Simulation summary

Calculations on NiBi₂SiS₆ [P2₁/c] with PET-MAD, harmonic, at constant volume, on a structure that the potential relaxed and DFT didn't yield a harmonic heat capacity at 298 K by a learned potential of 222 J/(mol K). With r2SCAN+rVV10, we obtain for Nb₂Se₃ [P3m1] an energy above hull of 94 meV/atom, a cohesive energy of 5.28 eV/atom, a states at Fermi level of 0.46 per eV per atom, an unenhanced Sommerfeld coefficient of 5.40 mJ/(mol K²) and a density of 6.91 g/cm³. As measured, Nb2Se3 (Mo2S3 type, P21/m) has a density of 7.012 g/cm³ (X-ray density, X-ray diffraction). As measured, Nb2Se3 (P21/m) has a Sommerfeld coefficient of 9.95 mJ/(mol K²) (by relaxation calorimetry, on a flux-grown single crystal). Calculations on Sc₂Se [P6₃/mmc] with r2SCAN meta-GGA yield an energy above hull of 68 meV/atom, a cohesive energy of 4.68 eV/atom, a states at Fermi level of 0.72 per eV per atom, an unenhanced Sommerfeld coefficient of 5.07 mJ/(mol K²) and a density of 4.14 g/cm³. Calculations on SnSb4Te7 [P-3m1] with r2SCAN+rVV10 yield a vibrational entropy (50 K) of 116 J/(mol K), a vibrational entropy (100 K) of 274 J/(mol K), a vibrational entropy (200 K) of 466 J/(mol K), a vibrational entropy (298 K) of 583 J/(mol K), a vibrational entropy (600 K) of 791 J/(mol K) and a vibrational entropy (1000 K) of 943 J/(mol K). In experiments on it, the standard entropy is 613 J/(mol K) (powder, 298 K, EMF of concentration cells). With PBEsol+DMFT, we obtain for the (11-20) surface of Co2PtTe6 [P-31m] (13.4 Å film) an electronic heat capacity coefficient γ of 15.282 mJ/(mol K²). With PBEsol+DMFT, we obtain for WTiTa [Imma] (on the lattice of ZrTiW) an electronic heat capacity coefficient γ of 8.562 mJ/(mol K²). With r2SCAN meta-GGA, we obtain for RhNiHfMg [F4̄3m] an energy above hull of 68 meV/atom, a cohesive energy of 5.12 eV/atom, a states at Fermi level of 0.61 per eV per atom, an unenhanced Sommerfeld coefficient of 5.72 mJ/(mol K²), a density of 9.84 g/cm³ and a formation energy with spin-orbit coupling of -0.579 eV/atom. With r2SCAN+U, we obtain for Co5RhO8 [R-3m] a vibrational entropy (50 K) of 6 J/(mol K), a vibrational entropy (100 K) of 34 J/(mol K), a vibrational entropy (200 K) of 116 J/(mol K), a vibrational entropy (298 K) of 202 J/(mol K), a vibrational entropy (600 K) of 402 J/(mol K) and a vibrational entropy (1000 K) of 570 J/(mol K). With r2SCAN+rVV10, we obtain for Ca₂Sr₂Sb₂O [I4/mmm] an isochoric heat capacity (50 K) of 60.9 J/(mol K), an isochoric heat capacity (100 K) of 117.6 J/(mol K), an isochoric heat capacity (200 K) of 154.0 J/(mol K), an isochoric heat capacity (298 K) of 164.5 J/(mol K), an isochoric heat capacity (600 K) of 172.2 J/(mol K) and an isochoric heat capacity (1000 K) of 173.6 J/(mol K). With PBEsol+DMFT, we obtain for Ni₄Pt₇ [P1̄] (+1% biaxial strain in the (010) plane) an electronic heat capacity coefficient γ of 84.57 mJ/(mol K²). With PET-MAD, harmonic, at constant volume, on a structure that the potential relaxed and DFT didn't, we obtain for MoPtMgO₆ [I4₁/amd] a harmonic heat capacity at 298 K by a learned potential of 165.6 J/(mol K). Calculations on Cu₄MgSr₂Ge₃ [P4̄m2] with r2SCAN meta-GGA yield an energy above hull of 75 meV/atom, a cohesive energy of 3.58 eV/atom, a states at Fermi level of 0.40 per eV per atom, an unenhanced Sommerfeld coefficient of 9.4 mJ/(mol K²) and a density of 5.91 g/cm³. With r2SCAN meta-GGA, we obtain for Zn₁₅Mg₂Y₂ [R3̄m] an energy above hull of 12 meV/atom, a cohesive energy of 2.04 eV/atom, a states at Fermi level of 0.23 per eV per atom, an unenhanced Sommerfeld coefficient of 10.5 mJ/(mol K²) and a density of 6.58 g/cm³. Calculations on rock-salt LaO [Fm-3m] with r2SCAN meta-GGA yield an energy above hull of 13 meV/atom, a cohesive energy of 6.44 eV/atom, a states at Fermi level of 0.52 per eV per atom, an unenhanced Sommerfeld coefficient of 2.46 mJ/(mol K²) and a density of 7.54 g/cm³. Calculations on Y₂GeS [I4₁/amd] with r2SCAN meta-GGA yield an energy above hull of 0.0 meV/atom, a cohesive energy of 5.50 eV/atom, a states at Fermi level of 0.14 per eV per atom, an unenhanced Sommerfeld coefficient of 1.28 mJ/(mol K²) and a density of 4.99 g/cm³. Calculations on MgRuO4 [Pnc2] (+1.6% biaxial strain in the (001) plane) with PBEsol+DMFT yield an electronic heat capacity coefficient γ of 10.656 mJ/(mol K²).